[r2SCAN] Co3SnTi2 [P-3m1]: incompressibility = 168 GPa
[r2SCAN] MoTi3Zn2 [Cmmm]: incompressibility = 135 GPa
[r2SCAN] Al5Ir4Nb [P4/mmm]: incompressibility = 221 GPa
[r2SCAN] Cu6MnPd [P-6m2]: incompressibility = 153 GPa
[r2SCAN] BiInO4 [Cmmm]: incompressibility = 157 GPa
[r2SCAN] CaIrSi3 [I4mm]: incompressibility = 119 GPa
[r2SCAN] CuSb2 [Pnnm]: incompressibility = 75 GPa
[PBEsol] cotunnite (PbCl2) [Pnma]: incompressibility = 29 GPa [experiment: bulk modulus = 34 GPa (powder, high-pressure XRD equation of state)]
[r2SCAN] L12 Ni3Si: incompressibility = 244 GPa
[PBEsol] AsClMg2 [P4/mmm]: incompressibility = 56 GPa
[r2SCAN] MoCo7 [P-6m2] (remark: doubtful): incompressibility = 206 GPa
[r2SCAN] Fe3GaB4 [Pmmm]: incompressibility = 207 GPa
[r2SCAN] CrNb4Sb4 [I4/m]: incompressibility = 88 GPa
[r2SCAN] Ti5InBi2 [I4/mcm]: incompressibility = 111 GPa
[r2SCAN] PdTa3 [Pm-3n]: incompressibility = 221 GPa
[PET-OMat-S (machine-learned potential)] Zr2TaSi2 [P4/mbm]: incompressibility = 153 GPa
[r2SCAN] AsCrMg [Amm2]: incompressibility = 76 GPa
[r2SCAN] Al3O16Ti8 [P-4m2]: incompressibility = 175 GPa
[r2SCAN] Ag3NiSc4 [P4/mmm]: incompressibility = 95 GPa
[r2SCAN] MgPd2Al5 [Immm]: incompressibility = 91 GPa
[r2SCAN] F2IO2Rb [Pca21]: incompressibility = 22 GPa
[r2SCAN] ScTaC2 [R-3m]: incompressibility = 244 GPa
[r2SCAN] CuNiTi [I4mm]: incompressibility = 175 GPa
[r2SCAN] Fe2GeSiY [I4mm]: incompressibility = 120 GPa